Computed values

HSE06+SOC gives positive charge carriers (holes) in SnRb4O4 (space group P-1) (remark: The holes are so heavy that they may hop rather than move in bands, which the calculation assumes) a peak relaxation-time-normalized power factor at 300 K of 4.9 ×10¹⁰ W/(m K² s).
r2SCAN+rVV10 predicts that C10H8Br2Cl2CuN2 (space group P2_1/c) has a shortest H–C bond length of 1.08 Å, a shortest N–C bond length of 1.34 Å, a nearest-neighbour C–C distance of 1.39 Å, a shortest C–Br bond length of 1.89 Å, a shortest N–Cu bond length of 1.99 Å and a shortest Cu–Cl bond length of 2.30 Å.
r²SCAN predicts that CuZrY2 (space group P4/mmm) has a cell volume per atom of 24.1 Å³ per atom.
r²SCAN gives zinc-blende GeSi (space group F-43m) a max. polar LO freq. of 416 cm^-1.
r²SCAN gives Ca2MgO3 (space group P-3m1) a Ca RMS displacement per axis at 0 K of 0.043 Å, a Mg RMS displacement per axis at 0 K of 0.054 Å and an O RMS displacement per axis at 0 K of 0.056 Å.
r2SCAN+rVV10 gives MnSbSe4 (space group P2/m) (temperature: 600 K) a cubic force at classical thermal amplitudes (% of harmonic) of 27, a four-phonon scattering as a percentage of all scattering of heat-carrying phonons of 10 and a percentage of lattice thermal conductivity from wave-like tunnelling of 3.
HSE gives Mg on the Ga site in ordered Ga0.25Al0.75N (space group Pm) (remark: further charges may be stable) an acceptor level (0/-1) above E_v of 0.69 eV and an acceptor level (0/-1) below E_c of 4.24 eV.
GGA-PBEsol gives a neutral La vacancy (site 2 of 2) in AlLa5Se8 (space group I-4) (28 atoms per supercell) an average outward breathing displacement of the defect's nearest neighbours of 0.141 Å and a displacement d_max of the most displaced host atom of 0.900 Å.
r²SCAN gives Mn6BSi2 (space group P-62m) an E_f of -0.32 eV per atom.
r2SCAN+U gives NaCoS2O8 (space group C2/m) a VB1–VB2 splitting in the spin channel of the VBM of 0.08 eV.
PET-OMat-S (machine-learned potential) gives Ti2C (space group P-31m) an E_f of -0.63 eV per atom.
r2SCAN+rVV10 predicts that LaCaSr2Se4 (space group P2/m) has an E_f of -2.30 eV per atom.
r²SCAN gives Ca2Na3SbO6 (space group Fddd) an energy above the convex hull of 0.0 meV/atom, a cohesive energy per atom of 4.57 eV per atom, a calculated density of 3.96 g/cc and a formation enthalpy with spin-orbit coupling of -2.321 eV per atom.
r²SCAN predicts that Ag2Zn8Al (space group C2/m) has a silver 4d occupation number per atom of 9.9, a normalized first moment of the occupied Ag 4d projected density of states about E_F of -5.65 eV, a zinc 3d occupation number per atom of 10, a normalized first moment of the occupied Zn 3d projected density of states about E_F of -7.99 eV, an aluminum 3p occupation number per atom of 3.5 and a normalized first moment of the occupied Al 3p projected density of states about E_F of -4.29 eV.
r²SCAN gives GaAu2Mg3 (space group P4/mmm) (remark: metallic, and in good metals electrons carry most of the heat) a B/G of 3.03, a longitudinal sound velocity of 3.59 km s⁻¹, a sound velocity v_T (shear mode) of 1.72 km s⁻¹, a Debye-averaged speed of sound of 1.93 km s⁻¹, a Debye temperature T_D of 220 K and a glass limit of κ_lat of 0.57 W m-1 K-1.
GGA-PBEsol gives CdCo (space group P6/mmm) (magnetic ordering: UUD) (remark: doubtful) a magnetic moment per atom of 0.14 μ_B/atom.
HSE gives Ni on the Zr site in ZrCuNaS3 (space group Cmcm) (remark: further charges may be stable) a double acceptor level (-1/-2) above E_v of 0.13 eV and a double acceptor level (-1/-2) below E_c of 1.28 eV.
GGA-PBEsol predicts that Cr7CaO12 (space group Im-3) has a DOS within ~0.4 eV of E_F of 0.481 states/eV per atom, a spin polarization P close to the Fermi level of 99.83 % and a largest on-site spin moment of 3.018 Bohr magnetons.
r²SCAN predicts that WRh2 (space group Pnma) has an unscreened Drude plasma energy of 3.62 eV, a minimum unscreened ħω_p over polarizations of 3.32 eV, a first (lowest) plasmon energy of 10.55 eV, a solar absorptance of an opaque sample of 36 %, a luminous transmittance of a 10 nm thick film of 10 % and a width of the photon-energy range with hyperbolic dispersion of 0.00 eV.
r²SCAN gives NpCrBa2S6 (space group C2/m) a m_e* of 1.30 m0.
HSE predicts that ordered ZnS0.25Se0.75 (space group P3m1) has a computed lowest direct bandgap of 2.448 eV.
r²SCAN gives Fe4YbGe2 (space group P4_2/mnm) a magnitude of the spin contribution to the iron magnetic moment in the presence of SOC of 2.73 Bohr magnetons and a net spin magnetic moment including spin–orbit interaction of 10.34 μB per formula unit.
HSE predicts that Mg4SiGe3P2As6 (space group P1) has a cell volume per atom of 23.6 Å³ per atom.
r²SCAN gives the (0001) surface of hexagonal BaAl2O4 (space group P63) (ending in Ba3O3 over BaO, from the bulk band edges) a surface electron affinity (EA) of 0.21 eV.
r2SCAN+U predicts that CrBaF5 (space group C2/c) has a shortest Cr–F bond length of 1.87 Å and a shortest Ba–F bond length of 2.54 Å.
AM05 predicts that Ni7Co (space group Fm-3m) ((001)-plane biaxial strain: -1.5%) has a DOS within ~0.2 eV of E_F of 1.548 states/eV per atom, a spin polarization P close to the Fermi level of -79.78 % and a largest on-site spin moment of 1.613 Bohr magnetons.
r²SCAN gives Sn2InSr2 (space group P4/mnc) a small-sphere absorption in water over the 400–700 nm range of 16 μm²/μm³ and a small-sphere absorption in water over the 700–1350 nm range of 5.9 μm²/μm³.
r²SCAN gives Al6PdSi2 (space group P-62m) a Pd 4d projected DOS at the Fermi level (states/eV per Pd atom) of 0.11, an Al 3p projected DOS at the Fermi level (states/eV per Al atom) of 0.17 and a Si 3p projected DOS at the Fermi level (states/eV per Si atom) of 0.11.
r²SCAN predicts that MoGdO5 (space group P2_1/c) has an elastic constant C44 of 20.3 GPa, an elastic constant C55 of 37.2 GPa, an elastic constant C66 of 30.0 GPa, an elastic constant C15 of -7.8 GPa, an elastic constant C25 of -10.7 GPa and an elastic constant C35 of -29.8 GPa.
r²SCAN gives LuTi3Nb2Mn12 (space group Cm) a calculated density of 7.14 g/cc, a cohesive energy per atom of 3.93 eV per atom and a N(E_F) of 0.83 per eV per atom.
r²SCAN predicts that Ga3VNb4 (space group I4/mcm) has a computed energy band gap of 0.00 eV.
When V5Ba5O14 (P-3m1) at ambient pressure is measured, a = 5.78, c = 11.897 Å (powder, Guinier XRD). r²SCAN predicts that V5Ba5O14 (space group P-3m1) (under 4 GPa pressure) has a lattice constant a of 5.699 Å, a c-axis lattice parameter of 11.93 Å, a calculated density of 5.766 g/cc, a mean distance to the closest neighbouring atom of 2.025 Å, a shortest bond length from V to its first coordination sphere of 1.702 Å and a maximum first-shell bond length around vanadium of 2.043 Å.